DFT results

| crystal | space group | case | observed | functional | result |
|---|---|---|---|---|---|
| Cu₂HgMgSn₂ | #115 | - | - | r²SCAN | median-to-maximum ratio of the plasma frequencies along the three principal axes 1; α_sol (flat surface) 27 %; visible light transmittance of a film 10 nm thick 18 %; quasi-static Q_LSPR (−ε1/ε2) at 633 nm 0.71; reflectivity at 633 nm 72 %; ΔR between polarizations at 633 nm 8 points |
| CuTiO3 | P-1 | - | - | r2SCAN and HSE06 | total (electronic + ionic) dielectric constant 22.3 |
| C11H12N2O3S | P-1 | - | - | r2SCAN+rVV10 | density of states effective mass for electrons 7.5 m_0; effective density of states in the conduction band at 300 K 5.2e+20 per cm³; E_CB2 − E_CB1 0.01 eV; effective hole mass 32 m_0; hole DOS effective mass 15 m_0; hole effective density of states (Nv) at 300 K 1.4e+21 per cm³ |
| GaS | #12 | - | GaS (beta polytype, hexagonal, P63/mmc): band gap 2.59 eV (77 K) | HSE | computed VBM–CBM gap 2.58 eV |
| AlCMoNb | #186 | Cr-on-Mo substitution, on 1 of 8 sublattice sites | - | HSE | density of electronic states g(E) within roughly 0.4 eV on either side of the Fermi level 0.354 states/eV per atom |
| AsB₂Bi | #160 | uniaxial strain ε = -2% along [112̄0] | - | PET-MAD-S 1.6+D3(BJ) (machine-learned potential) | mean atomic volume 16.6 A^3/atom |
| AgGaSTe(1 0 1) slab | #24 | outermost layer Ag, subsurface S, from the bulk band edges | - | r2SCAN+rVV10 | surface electron affinity 4.42 eV |
| K₂O₂ | #64 | - | - | HSE | computed VBM–CBM gap 4.00 eV |
| CaF₁₁Pa₂ | #72 | - | - | r²SCAN | average volume of calcium atoms by Bader partitioning 11.8 Å3; average volume of protactinium atoms by Bader partitioning 16.3 Å3; average volume of fluorine atoms by Bader partitioning 16.0 Å3 |
| NbPtAu | Cmcm | - | - | r²SCAN | bare Drude plasma energy 5.06 eV; unscreened plasma energy (minimum over polarisation directions) 3.67 eV; lowest-energy plasmon 12.73 eV; quasi-static Q_LSPR (−ε1/ε2) at 633 nm 0.25; solar energy absorption of an opaque layer 36 %; luminous transmittance T_lum for a 10 nm thin film 21 % |
| Na₅O₆Te | #12 | - | - | r²SCAN | average volume of sodium atoms by Bader partitioning 8.2 Å3; average volume of tellurium atoms by Bader partitioning 8.6 Å3; average volume of oxygen atoms by Bader partitioning 16.5 Å3 |
| GeNi₇ | #187 | +3.6% biaxial (0001) strain at constant perpendicular cell length | - | GGA-PBEsol | computed VBM–CBM gap 0.00 eV |